First-principles data

Crystal & Symmetry & Case & measured & Method & Remark & Result \\
\hline
AsBiN2Th2 & P-4m2 & - & - & r2SCAN+rVV10 & - & density 9.47 g/cc; cohesive energy of the solid 6.15 eV/atom; D(EF) 0.141 per eV per atom \\
AlHTe & P213 & - & - & r2SCAN & - & magnetic moment 0.00 μ_B/atom \\
ferroelectric LiTaO3 & R3c & (11-20) surface, 10.4 Å film & - & PBEsol & doubtful: it includes the strain energy of another functional's geometry & specific surface energy 1.34 J/m² \\
NaP & P4/mmm & - & - & PBE & - & lowest optical phonon frequency at Γ (imaginary shown as negative) 173.3 cm^-1 \\
O4RuTi(010) slab & Cmmm & 10.0 Å thick layer & - & r2SCAN & - & magnetic moment 0.33 μ_B/atom \\
CuKS3Zr & Cmcm & - & - & r2SCAN & - & reaction energy for loss of sulfur as a solid 1.77 eV/atom; first-stage gravimetric sulfur release capacity 8.3 % \\
TeTh & P-6m2 & - & - & r2SCAN & - & magnetic moment 0.00 μ_B/atom \\
CsF6V & Cmc21 & - & - & r2SCAN+rVV10 & - & density 3.41 g/cc; decomposition energy (negative if stable) 30 meV/atom; cohesive energy of the solid 4.49 eV/atom \\
GeTe & I4mm & - & - & HSE06 & - & computed lowest direct bandgap 0.77 eV \\
HgSe & - & (110)-cut slab, thickness ≈ 9 Å & - & LDA+SOC & - & E_vac − E_CBM 4.98 eV \\
LuO3Sm & Pnma & - & - & PBE & - & E_form -3.37 eV/atom \\
BaBr2 & Pbca & - & - & an estimate of Eu²⁺'s light (r2SCAN+U ΔSCF and a learned potential's force constants, scaled to measurement) & - & estimated photon energy of the 5d–4f luminescence of divalent europium 3.09 eV \\
Ho2Lu4O9 & Cm & - & - & r2SCAN & - & E_form -3.83 eV/atom \\
MoS8W3 & Cm & 2D slab, 1-layer-thick film & - & PBE+D3(BJ) & - & cleavage energy 0.55 J/m² \\
K2CoIrS4 & P2/m & - & - & r2SCAN+rVV10 & - & density 4.95 g/cc; cohesive energy of the solid 4.18 eV/atom \\
cubic perovskite HfO3Sr & - & - & HfO3Sr (Pnma): band gap = 6.1 eV (film, spectroscopic ellipsometry) & HSE06 & - & computed lowest direct bandgap 5.65 eV \\
hexagonal close-packed Zn & - & - & volume = 15.21 Å³/atom (diffraction) & PBEsol & - & average volume per atom 14.0 Å³ per atom \\
BiGaO3 & Pc & - & - & r2SCAN & - & hydrostatic piezoelectric strain constant 5.7 pC/N; largest shear component of the piezoelectric tensor dij 21.8 pC/N; largest squared coupling factor of the thickness-shear mode 5.5 % \\
BrInSe & Pmmn & - & - & HSE06+D3 & - & computed band gap 1.83 eV \\
Co3MnSn2Ti & R3m & - & - & r2SCAN & - & magnetic moment 0.00 μ_B/atom \\
layered perovskite La2O7Ti2 & P21 & - & - & r2SCAN & - & electronic dielectric constant 5.17; lowest optical phonon frequency at Γ 37 cm^-1; top of the phonon spectrum at Γ with the LO–TO correction applied 822 cm^-1; mean polar phonon frequency 80 cm^-1 \\
Cd2O7Rb2Si2 & P-31m & - & - & r2SCAN & - & E_form -2.25 eV/atom \\
Fe2TeO6 & P21 & - & Fe2TeO6 (P42/mnm): ordered moment = 4.19 μB (for Fe, 4.2 K) & r2SCAN+rVV10 & - & largest site-resolved magnetic moment 3.76 μ_B; μ0M 0.00 T; ferromagnetic stabilization energy relative to the lowest competing magnetic order -219.2 meV per magnetic atom \\
AlCOSc & R-3m & - & - & r2SCAN & without LO-TO splitting & highest phonon wavenumber at q = 0 (without LO–TO splitting) 757 cm^-1 \\